Formula	Symmetry	Case	Theory	Remark	Result	experiment
Mg5Al2Sn	I4/mcm, No. 140	-	r2SCAN	metallic, and in good metals electrons carry most of the heat	K/μ 4.65; speed of longitudinal sound waves 4.57 km/s; transverse sound velocity 1.87 km/s; average sound velocity 2.11 km/s; Debye temperature 225 K; κ_min 0.59 W/(m K)	-
Pd5Cu	Cmmm, No. 65	ε_biax = +0.75% in the (001) plane	LDA	-	N(E) within ~0.2 eV of EF 1.409 states/eV per atom	-
AuTlSb	Pna21, No. 33	-	r²SCAN+rVV10	-	Au 5d partial density of states at the Fermi level per eV per Au atom 0.048; Tl 6s partial density of states at the Fermi level per eV per Tl atom 0.035; Tl 6p partial density of states at the Fermi level per eV per Tl atom 0.20; Sb 5s partial density of states at the Fermi level per eV per Sb atom 0.026; Sb 5p partial density of states at the Fermi level per eV per Sb atom 0.18	-
BaCu3P3	Pm-3n, No. 223	-	r2SCAN	-	modulus of rigidity 22.1 GPa; tensile modulus 61.1 GPa; Poisson's ratio (μ) 0.38; ρ 5.30 g/cm³; B 87.1 GPa; universal anisotropy index A^U 1.2	-
Zr4Co3Ge	Pm, No. 6	-	r2SCAN	-	electronic density of states at the Fermi level N(EF) 0.58 per eV per atom	-
YCu2	Imma	-	PET-OMATPES (a learned potential that was trained on r²SCAN), at its own relaxed structure and not DFT's	-	cell volume per atom 18 Å3/atom	volume = 18.07 Å³/atom (diffraction)
Y5In2Si	Pbam, No. 55	-	r2SCAN	-	silicon 3p occupation number per atom 3.2; occupied Si 3p band centre relative to EF -2.20 eV	-
GeAsSe	Pnna, No. 52	-	HSE06+D3	-	computed smallest direct band-gap energy Eg,dir 2.06 eV; computed E_gap with SO coupling 1.95 eV; ρ 5.22 g/cm³; energy relative to competing phases -6 meV per atom	density = 5.03 g/cm³ (X-ray density, X-ray diffraction)
GeSi5	Cmc21, No. 36	-	LDA	-	cell volume per atom 22 Å3/atom	-
Th(AsO4)Cl	C2/m	-	r2SCAN	-	B 92.4 GPa	-
AlSb(110) (F-43m) covered by NbC(100) (Fm-3m), lattice match 2	-	-	r²SCAN+rVV10	this method failed a lab check: work of separation	W_sep 0.854 J/m2	-
Sc2Ta4C3P3	C2/c, No. 15	-	r2SCAN	-	Sc 3d partial density of states at the Fermi level per eV per Sc atom 0.29; Ta 5d partial density of states at the Fermi level per eV per Ta atom 0.43; C 2p partial density of states at the Fermi level per eV per C atom 0.076; P 3p partial density of states at the Fermi level per eV per P atom 0.13	-
BaSrGa2Si2	P-3m1, No. 164	-	r2SCAN	-	volume-normalised absorption cross-section of a small spherical particle in water over 400–700 nm 12 μm²/μm³; volume-normalised absorption cross-section of a small spherical particle in water over 700–1350 nm 9.5 μm²/μm³	-
Ti2O(PO4)2	P-1, No. 2	hole-type charge carriers	HSE06 + SOC	The holes are so heavy that they may hop rather than move in bands, which the calculation assumes	Seebeck coefficient (1e+18 cm⁻³ doping, 600 K) 752 μV/K; Seebeck coefficient (1e+19 cm⁻³ doping, 600 K) 554 μV/K; Seebeck coefficient (1e+20 cm⁻³ doping, 600 K) 355 μV/K; Seebeck coefficient (1e+21 cm⁻³ doping, 600 K) 152 μV/K	-
La2Cu2O5	Pbam, No. 55	(010) surface, outermost layer O, subsurface La, from the bulk band edges	r2SCAN	-	surface ionization potential 4.5 eV	-
La2Rh5As2	P4/mmm	-	r2SCAN	-	Drude plasma frequency 3.24 eV; root-mean-square Fermi velocity 4.98 ×10⁵ m/s; product of resistivity and mean free path 26.0 ×10⁻¹⁶ Ω m²; minimum plasma energy ħω_p 3.13 eV; largest intraband plasma frequency 3.29 eV; product of resistivity and electron mean free path along the most favourable axis 23.9 ×10⁻¹⁶ Ω m²	-